Simulation summary

Formula; Space group; Case; Method; Remark; Result; experiment
Au3PdSr4; Pmm2, no. 25; -; MACE-MPA-0 (machine-learned potential); -; "shear modulus (Hill average) 17.41 GPa; Young's modulus (Hill average) 45.03 GPa; Poisson's ratio (Hill average) 0.293; longitudinal speed of sound in a polycrystal 2.853 km/s; transverse speed of sound in a polycrystal 1.544 km/s; elastic Debye temperature 165.5 K"; -
HfZnLa2O6; R-3, no. 148; -; MACE-MPA-0 (machine-learned potential); -; lowest optical phonon at the zone centre (negative if imaginary) -65.53 cm⁻¹; -
ZnSeO3; Pnma; C on O's site, site 8d at 0.19 0.08 0.37; r2SCAN with HSE06 band edges; further charges may be stable; emission width at 300 K (hole capture at charge -2) 0.64 eV; -
Mn3Ir3CrV; P-6m2, no. 187; -; PBEsol; -; lowest optical phonon at the zone centre (negative if imaginary) 104.8 cm⁻¹; -
Cu3Na2O4; C2/m, no. 12; -; HSE06; -; "calculated least direct gap 2.73 eV; density 4.99 g/cm³; energy above competing phases 26 meV/atom"; -
AgK2SbS4; Pnn2, no. 34; -; r2SCAN+rVV10; -; "electrons per atom (filled shells, Sb 5p) 2.5; electrons per atom (filled shells, S 3p) 4.9; band centre from the valence band top (filled shells, S 3p) -2.53 eV"; -
iron pyrite (FeS2); -; -; r2SCAN+D3; -; formation energy -0.6 eV/atom; formation enthalpy -178.2 kJ/mol (pyrite, 298 K)
cubic perovskite TaKO3; -; -; DD-RSH-CAM with spin-orbit coupling; -; calculated band gap 4.4 eV; band gap 3.6 eV (powder, diffuse reflectance absorption spectroscopy)
U2Nb3Ge4; Pnma; -; r2SCAN; -; formation energy -0.6 eV/atom; -
RuCuSr2O6; I4/m, no. 87; (001) slab, O termination above 2 Sr; r2SCAN; -; work function 3.4 eV; -
CoMg30BaO32; P4/mmm, no. 123; -; r2SCAN+U; -; magnetisation 0.056 T; -
CaLaNiFeO6; Pc; -; r2SCAN+U; -; "field gradient Vzz (Ca) -1.92 ×10²¹ V/m²; field gradient's asymmetry (Ca) 0.47; quadrupole coupling size (Ca) 1.89 MHz; highest NQR line (Ca) 0.396 MHz; field gradient Vzz (La) -8.79 ×10²¹ V/m²; field gradient's asymmetry (La) 0.58"; -
chalcopyrite CuGaSe2; I-42d; -; B3LYP; -; formation energy -0.7 eV/atom; formation enthalpy -316.6 kJ/mol, or -0.8203 eV/atom
Al5Ba6N; R-3c, no. 167; -; r2SCAN; -; "quadrupole coupling size (N) 0.484 MHz; highest NQR line (N) 0.363 MHz"; -
InP; F-43m; C migration by the interstitial mechanism, zinc-blende, charge +2; HSE06; -; migration barrier (in all three dimensions) 1.33 eV; -
TmEr3K4Te8; R-3m, no. 166; -; r2SCAN+rVV10; 4f levels left out; "energy above hull 0.0 meV/atom; density 5.61 g/cm³; formation energy with spin-orbit coupling -1.621 eV/atom"; -
Nb(110)/LuVO4(110) stack; -; -; r2SCAN+rVV10; -; "shortest distance across 2.02 Å; interface dipole -0.28 eV"; -
Al2MgSe2S2; R-3m, no. 166; at 600 K; r2SCAN+rVV10; -; "cubic forces at classical thermal displacements percent of harmonic 24; four phonon percent of heat carrying phonons scattering 13; tunnelling percent of conductivity 2"; -
Bi2Ga2Y5; Cmce, no. 64; -; r2SCAN+rVV10; -; states at the Fermi level 0.26 per eV per atom; -
Ti5Nb2Mo5; C2/m; -; r2SCAN; -; elastic constant (C46) 12.3 GPa; -
Al(OH)2Br·2H2O; C2/c; -; r2SCAN+rVV10 shifted to the HSE06 gap; -; "refractive index at 589 nm (along b) 1.56; refractive index at 589 nm (at 4° from c) 1.57; refractive index at 589 nm (nearly perpendicular to the bc plane) 1.61"; -
Na3Cr2ZrTe6; C2/m; -; r2SCAN+rVV10; -; "field gradient Vzz (Cr) -0.25 ×10²¹ V/m²; field gradient's asymmetry (Cr) 0.96; quadrupole coupling size (Cr) 0.900 MHz; highest NQR line (Cr) 0.514 MHz; field gradient Vzz (Zr) 0.45 ×10²¹ V/m²; field gradient's asymmetry (Zr) 0.17"; -
PuBi2Cs3S6; C2/m, no. 12; -; r2SCAN+rVV10; -; magnetic moment 0.4 μB/atom; -
YPdTeO6; P-31c; -; r2SCAN; -; magnetic moment 0.0 μB/atom; -
Ba2Si3O8; P21, no. 4; -; r2SCAN; -; "electronic permittivity 2.68; ionic permittivity 5.65; refractive index 1.64; birefringence 0.025; reflectance below the gap 0.059; electronic polarisability 17.5 Å³ per formula unit"; Ba2Si3O8 (orthorhombic): refractive index 1.625 (single crystal, at 589 nm, middle principal value)
Al3Os2; I4/mmm, no. 139; -; r2SCAN; -; "shear modulus 131 GPa; Young's modulus 328 GPa; Poisson ratio 0.25; density 11.2 g/cm³; hydrostatic bulk modulus 220 GPa; universal anisotropy index 0.06"; -
Zn6IrCa2; P-3m1, no. 164; -; r2SCAN; -; "states at Fermi level with spin-orbit coupling 0.34 per eV per atom; cohesive energy with spin-orbit coupling 2.48 eV/atom"; -
CuAu-ordered Ga2AsP; P-4m2; (001) surface, ending in half a plane of Ga over As, from the bulk band edges; HSE06; -; surface electron affinity 3.1 eV; -
half-Heusler IrNbGe; F-43m, no. 216; -; r2SCAN; -; "lowest optical phonon at the zone centre (negative if imaginary) 200.0 cm⁻¹; mean lattice thermal conductivity at 300 K 31.83 W/(m K); mean lattice thermal conductivity at 300 K with a single isotope of each element 33.52 W/(m K)"; -
a-Ga–Ge–Sb–S (13 at.% Ga, 25 at.% Ge, 32 at.% Sb and 30 at.% S); -; -; r2SCAN+rVV10; "a learned potential made the glass; this method failed its lab check; its conductivities tend to be low"; Allen-Feldman thermal conductivity (600 K) 0.193 W/(m K); -
KLuP2O7; P21/c; at 300 K; r2SCAN; -; median speed (heat carriers) 1.9 km/s; -
ZnPdHfSi2; I-4m2, no. 119; -; LAK; -; formation energy -0.4 eV/atom; -